Within r2SCAN with HSE06 band edges, substitutional Co on the Hf site in Ca6HfO8 [Fm-3m] (remark: further charges may be stable) is found to have a (-1/-2) CTL above the VBM of 3.73 eV, a (-1/-2) CTL below the CBM of 2.12 eV, a (-2/-3) CTL above the VBM of 5.45 eV and a (-2/-3) CTL below the CBM of 0.40 eV.
Within r2SCAN, Hf5Fe4In [P4/mmm] is found to have a ΔEf of -0.14 eV/atom.
aluminum monotelluride (AlTe) [R-3m] was studied in LDA+SOC, where its theoretical direct band gap equals 1.211 eV.
C_i diffusion in β-gallium(III) oxide (q=0) was studied in r2SCAN (remark: this method missed its lab check), where its E_mig for diffusion along [0 1 0] equals 1.81 eV.
Ti2CoIr3 [Pmn21] was studied in HSE06 (remark: doubtful: it relaxed to a cell whose proportions differ from the given one's by over 8%), where its mean atomic volume equals 13.8 Å3/atom.
Within r2SCAN+D3(BJ), substitutional N on the O site (site 3 of 3) in BeV2O6 [C2] (4.17% N) is found to have a M_tot per cell of 1 Bohr magnetons and a maximum spin magnetic moment on a single atom of 0.668 Bohr magnetons.
In the lab, Rh2CuSn (Fm-3m) shows a volume of 14.51 Å³/atom (diffraction). Heusler Rh2CuSn [Fm-3m] was studied in PBE0, where its mean atomic volume equals 14.5 Å3/atom.
Within PBEsol, Sr3PbCu2O6 [P-1] (P-1 order with 44% unlike pairs) is found to have a bulk elastic modulus of 107 GPa.
La2Pt4Ga3Sb [P-4m2] was studied in r2SCAN, where its main component Vzz of the EFG tensor at La equals 5.13 ×10²¹ V/m², its (Vxx − Vyy)/Vzz at the La site equals 0.65, its abs(CQ) for La equals 25.5 MHz, its highest La NQR frequency equals 5.23 MHz, its main component Vzz of the EFG tensor at Sb equals -11.8 ×10²¹ V/m² and its (Vxx − Vyy)/Vzz at the Sb site equals 0.00.
Ti2Ir5Mn [Amm2] was studied in r2SCAN, where its mean density of states in a window of roughly ±0.2 eV centred on EF equals 0.710 states/eV per atom, its degree of spin polarisation around EF equals 0.63 % and its maximum spin magnetic moment on a single atom equals 3.552 Bohr magnetons.
Within r2SCAN+rVV10, LiAg2YBr6 [R-3] is found to have a mean atomic volume of 26.9 Å3/atom.
Within r2SCAN+rVV10 and PBEsol+U, olivine-type Mn2SnSe4 is found to have a high-frequency dielectric constant ε∞ of 9.24, a lattice contribution to the permittivity ε_latt of 6.84, a RI of 3.04, a n_max − n_min of 0.311, a below-gap reflectance of 0.255 and an αel of 29.8 Å³ per formula unit.
rhodium trifluoride (RhF3) [R-3c] was studied in r2SCAN, where its high-frequency dielectric constant ε∞ equals 5.42, its lattice contribution to the permittivity ε_latt equals 1.28, its RI equals 2.33, its n_max − n_min equals 0.122, its below-gap reflectance equals 0.159 and its αel equals 6.66 Å³ per formula unit.
Within r2SCAN+rVV10, CsCaInSe3 [Cmcm] is found to have an average Bader volume of Cs of 39.1 Å3, an average Bader volume of Ca of 13.8 Å3, an average Bader volume of In of 20.1 Å3 and an average Bader volume of Se of 40.6 Å3.
Pd4Bi [Imma] was studied in r2SCAN, where its main component Vzz of the EFG tensor at Bi equals 13.5 ×10²¹ V/m², its (Vxx − Vyy)/Vzz at the Bi site equals 0.67, its abs(CQ) for Bi equals 138 MHz and its highest Bi NQR frequency equals 22.2 MHz.
ordered PbS0.25Se0.5Te0.25 [R3m] (at 1.5 GPa) was studied in HSE06, where its mean atomic volume equals 29.0 Å3/atom.
BaAgGa2Al [I-4m2] was studied in r2SCAN, where its bulk elastic modulus equals 57 GPa.
RbBi2Br7 [P-1] was studied in r2SCAN+rVV10, where its mean atomic volume equals 35.0 Å3/atom.
ordered Na0.5Li0.5TlI2 [P2/m] was studied in r2SCAN+rVV10, where its theoretical energy band gap equals 2.42 eV.
Within HSE06, full-Heusler LuPd2Sn is found to have a mean density of states in a window of roughly ±0.2 eV centred on EF of 0.347 states/eV per atom and a Fermi-surface average of vF of 7.349 10⁵ m/s.
Within r2SCAN, K2Ba(NO2)4 [C2/m] is found to have an average Bader charge of K of 0.90 e, an average Bader charge of Ba of 1.66 e, an average Bader charge of N of 0.47 e and an average Bader charge of O of -0.67 e.
Ba3PbCl4F4 [P4mm] was studied in HSE06, where its theoretical energy band gap equals 6.17 eV.
Within r2SCAN, Ti3V2Al3 [Immm] is found to have a C44 of 10.7 GPa, a C55 of 104 GPa and a C66 of 124 GPa.
Within PBEsol, MgGeZnSe3 [P3m1] (at 0.5 GPa) is found to have a mean atomic volume of 20.0 Å3/atom.
Within r2SCAN, MnPd3Pt [Cmcm] is found to have a plasma energy ħω_p of 3.81 eV, a Fermi-surface rms average of vF of 2.91 ×10⁵ m/s, a λ × ρ0 of 12.6 ×10⁻¹⁶ Ω m², a lowest Drude plasma frequency of 3.27 eV, a Drude plasma energy (maximum over directions) of 4.70 eV and a resistivity × MFP along the best axis of 8.96 ×10⁻¹⁶ Ω m².
KTlIn2Br4 [P2/m] was studied in r2SCAN+rVV10 shifted to the HSE06 gap, where its zero-frequency electronic refractive index equals 2.15, its high-frequency dielectric constant ε∞ equals 4.64, its refractive index n (λ = 589 nm) equals 2.32, its Δn (long-wavelength limit) equals 0.006, its double refraction for 589 nm light equals 0.013 and its absorption threshold for vertical transitions at α = 1 μm⁻¹ equals 2.39 eV.
Ag2MgGeS4 [I-4] was studied in phonons at Γ and the response to a field (r2SCAN), where its total (electronic + ionic) dielectric constant passed to AMSET equals 8.2 and its effective energy of the polar optical phonons equals 35 meV.
Within r2SCAN, Zr3N2 [P-3m1] is found to have a ħω_p (intraband, unscreened) of 3.51 eV, a minimum unscreened ħω_p over polarizations of 3.43 eV, a lowest plasmon frequency of 14.85 eV, a solar absorptance of an opaque sample of 41 %, a daylight transmission at 10 nm thickness of 21 % and a hyperbolic bandwidth of 0.00 eV.
Within r2SCAN, Ca3AgAl3Sn2 [P-62m] is found to have an imaginary part of the interband dielectric function at 0.5 eV of 8.6, an imaginary part of the interband dielectric function at 0.75 eV of 14, an imaginary part of the interband dielectric function at 1 eV of 52, an imaginary part of the interband dielectric function at 1.25 eV of 41, an imaginary part of the interband dielectric function at 1.5 eV of 28 and an imaginary part of the interband dielectric function at 2 eV of 29.
Within r2SCAN, Ca8Ru3N8 [C2/m] is found to have a 4d orbital population per Ru atom (occupied states) of 6.7, a centre of gravity of the occupied Ru 4d states with respect to the top of the valence band of -3.63 eV, a 2p orbital population per N atom (occupied states) of 4.4 and a centre of gravity of the occupied N 2p states with respect to the top of the valence band of -3.82 eV.
BaNa2GeSSe3 [Cm] (+2% biaxial strain in the (001) plane, other dimensions held) was studied in PBEsol, where its theoretical energy band gap equals 1.57 eV.
Within r2SCAN, cristobalite-like germanium diselenide [I-42d] is found to have a slope of the VB edge energy vs. temperature at T = 300 K in a fixed cell of 0.25 meV/K, a ZPR_v at fixed lattice constants of 36 meV and a fixed-lattice ΔE_VBM(300 K) of 93 meV.